Simulation summary

When Si–Al–O–N glass (22 at.% Si, 15.9 at.% Al, 51 at.% O and 11.2 at.% N) is calculated with r²SCAN+rVV10 (remark: a learned potential made the glass; this method failed its lab check; its conductivities tend to be low), the Allen-Feldman thermal conductivity at 600 K is 1.36 W/(m·K). When F vacancy in alpha-AlF3 (R-3c) is calculated with DD-RSH-CAM, the ZPL position for hole capture by a center of charge 0 is 10.91 eV, the E_rel (h⁺ capture at q = 0) is 2.88 eV, the ⟨ħω⟩ (h⁺ capture, initial q = 0) is 65 meV, the lower bound on the Huang–Rhys factor S for hole capture in charge state 0 is 44.2, the classical energy barrier for hole capture by multiphonon emission at charge 0 is 5.58 eV and the emission maximum assuming radiative hole capture by a center of charge 0 is 8.02 eV. We ran LDA (VWN) on Nb3CrC4 (Pm-3m) (+2% biaxial strain in the (001) plane) and found that its DOS within ~0.2 eV of EF is 0.409 states/eV per atom, its spin polarization P close to the Fermi level is 8.13 % and its largest on-site spin moment is 1.944 Bohr magnetons. When GdKSe2 (R-3m) is calculated with MACE-MPA-0 (machine-learned potential), the formation energy is -1.8 eV atom⁻¹. When BaMn2Bi2 (I4/mmm) (for T = 300 K) is calculated with r²SCAN+rVV10, the lattice thermal conductivity κL is 1.7 W/(m·K), the isotopically pure lattice thermal conductivity is 1.7 W/(m·K), the κ_lat (grain size 100 nm) is 1.2 W/(m·K), the lattice component of thermal diffusivity is 1.2 mm²/s, the heat capacity at constant volume (Cv) is 1.38 MJ/(m³ K) and the heat-capacity-weighted phonon–phonon linewidth in per cent of frequency is 1.7. When Ce9Ni26P12 (P-6m2) is calculated with r2SCAN, the μ_0M_s is 0.027 T and the degree of spin polarisation at the Fermi energy is 22 %. We ran GAM on MgPb5Se2Te4 (P3m1) (remark: without LO-TO splitting) and found that its highest-frequency Γ mode without LO–TO splitting is 187 cm^-1. We ran r²SCAN+rVV10 on Cd2AsCl2 (P21/c) and found that its CBM effective mass is 0.47 mₑ. When VMo5Cr4 (P4/mmm) is calculated with r2SCAN, the 11 component of the elastic stiffness tensor in Voigt notation is 442 GPa, the 12 component of the elastic stiffness tensor in Voigt notation is 128 GPa, the 13 component of the elastic stiffness tensor in Voigt notation is 130 GPa, the 33 component of the elastic stiffness tensor in Voigt notation is 447 GPa, the 44 component of the elastic stiffness tensor in Voigt notation is 82.3 GPa and the 66 component of the elastic stiffness tensor in Voigt notation is 85.9 GPa. We ran r²SCAN+rVV10 on Mg(SH)Cl (P63mc) and found that its hull distance is 46 meV per atom, its energy of cohesion is 3.43 eV atom⁻¹ and its theoretical density is 2.08 g cm⁻³. When EuAtCl (Pnma) is calculated with r²SCAN+rVV10, the ⟨V_Bader⟩(Eu) is 21.2 Å3, the ⟨V_Bader⟩(At) is 44.8 Å3 and the ⟨V_Bader⟩(Cl) is 27.5 Å3. We ran OFR2 on Pb5C4Ge (I-4m2) (+1% biaxial strain in the (001) plane) and found that its DOS within ~0.2 eV of EF is 0.148 states/eV per atom. We ran r²SCAN with HSE06 band edges on a silicon-site vacancy in Al4SiC4 (P63mc) and found that its (2+/+) CTL above the VBM is 1.09 eV, its (2+/+) CTL below the CBM is 0.85 eV, its (3-/4-) CTL above the VBM is 1.73 eV and its (3-/4-) CTL below the CBM is 0.21 eV. When VMo2Cr (F-43m) is calculated with r2SCAN, the free-carrier plasma energy without interband screening is 5.67 eV, the position of the lowest plasmon resonance is 10.88 eV, the solar absorptivity of the opaque material is 37 %, the light transmittance τv of a 10 nm layer is 13 % and the mean imaginary part of the interband dielectric function from 800 to 2500 nm is 38. We ran r²SCAN+rVV10 with HSE06 band edges on monoclinic Al2O3(100) with a TaNi2(001) overlayer, coincidence cell 2 (remark: this method failed a lab check: a barrier's change between two metals on one substrate) and found that its n-type barrier height is 2.13 eV and its p-type barrier height is 4.50 eV. When In12Ga2Sn5 (C2/m) is calculated with r2SCAN, the plasma frequency is 4.50 eV, the root mean square (RMS) electron velocity on the Fermi surface is 6.76 ×10⁵ m/s, the ρ0 × λ is 17.8 ×10⁻¹⁶ Ω m², the ωp,min is 4.14 eV, the maximum plasma frequency is 5.10 eV and the resistivity–mean free path product along the best axis is 14.3 ×10⁻¹⁶ Ω m². When MgGaF5 (P212121) is calculated with r2SCAN, the modulus of rigidity (G) is 38.3 GPa, the tensile modulus is 98.0 GPa, the Poisson ratio is 0.28, the theoretical density is 4.01 g cm⁻³, the bulk modulus (K) is 73.6 GPa and the elastic anisotropy (universal index) is 1.6. We ran r²SCAN+U on VO2 (I4/m) and found that its effective density of states at the valence band edge at 300 K is 6.3e+19 per cm³, its splitting between the top valence band and the next same-spin band is 0.20 eV and its depth of the opposite-spin valence-band top below the VBM is 1.55 eV. When CaLaPd (Cmcm) is calculated with PBEsol (remark: without LO-TO splitting), the highest-frequency Γ mode without LO–TO splitting is 172 cm^-1. We ran HSE06 on a pair made of a tin-on-indium substitution and a silicon-on-indium substitution in CuAu-I ordered In0.5Ga0.5As (ordered alloy) and found that its defect magnetic moment μ in the q = +2 state is 0 Bohr magnetons. When ordered Sn0.2Ge0.8 (R3m) (uniaxial [0001] strain of +1.6%) is calculated with revTPSS, the DOS within ~0.2 eV of EF is 0.056 states/eV per atom. We ran r2SCAN on La4PdO7 (C2/m) and found that its hull distance is 6 meV per atom, its energy of cohesion is 6.51 eV atom⁻¹ and its theoretical density is 6.92 g cm⁻³. We ran r2SCAN on HfFe3B2 (P6/mmm) and found that its modulus of rigidity (G) is 131 GPa, its tensile modulus is 331 GPa, its Poisson ratio is 0.26, its theoretical density is 9.66 g cm⁻³, its bulk modulus (K) is 232 GPa and its elastic anisotropy (universal index) is 0.16. We ran r²SCAN+U on ZnV2O6 (Pbcn) and found that its bulk modulus B is 162 GPa. Experimentally, ZnV2O6 (monoclinic ambient phase, C2/m) has a bulk modulus of 129 GPa (300 K, high-pressure synchrotron powder XRD). When Cs2HfBr5I (I4mm) (-1% biaxial strain in the (110) plane) is calculated with vdW-DF-C09, the computed E_gap is 2.6 eV. When V6RhSi (Pm-3) is calculated with r2SCAN, the electric field gradient (EFG) Vzz at vanadium nuclei is -2.46 ×10²¹ V/m², the asymmetry parameter of the electric field gradient at V is 0.08, the V quadrupolar coupling constant CQ (absolute value) is 3.09 MHz, the maximum vanadium nuclear quadrupole resonance (NQR) frequency is 0.662 MHz, the electric field gradient (EFG) Vzz at rhodium nuclei is 0.00 ×10²¹ V/m² and the electric field gradient (EFG) Vzz at silicon nuclei is 0.00 ×10²¹ V/m². We ran r²SCAN+rVV10 with HSE06 band edges on the SiB3(110)/6H SiC(10-10) heterojunction and found that its Ev(SiB3) - Ev(SiC) is 0.06 eV and its Ec(SiB3) - Ec(SiC) is -0.67 eV. When Ba2CaPt9 (R-3m) is calculated with r2SCAN, the mean imaginary part of the interband dielectric function from 800 to 2500 nm is 38. When a phosphorus-on-sulfur substitution in CsTmS2 (R-3m) is calculated with r²SCAN+rVV10 with HSE06 band edges (remark: 4f levels left out), the (0/-) CTL above the VBM is 1.33 eV and the (0/-) CTL below the CBM is 1.67 eV. When Sc2Ta3Ir5 (Cmcm) is calculated with r2SCAN, the formation energy is -0.7 eV atom⁻¹. We ran r²SCAN+rVV10 on P4/mmm MnAl(001) on I41/amd Sn(110) and found that its separation work is 2.27 J/m2, its shortest nearest-neighbor distance across the interface is 2.70 Å and its contact potential difference V_CPD is -0.782 eV. When KBiCu2Cl6 (R-3) is calculated with r²SCAN shifted to the HSE06 gap + SOC, the computed absorption onset relative to the band gap is 0.07 eV, the direct-transition absorption onset at α = 10 × 10⁴ cm⁻¹ is 2.79 eV, the α_direct at λ = 589 nm is 0.00 per μm and the η_max of an ideal 0.5 μm thick solar cell (direct transitions only) is 8.2 %.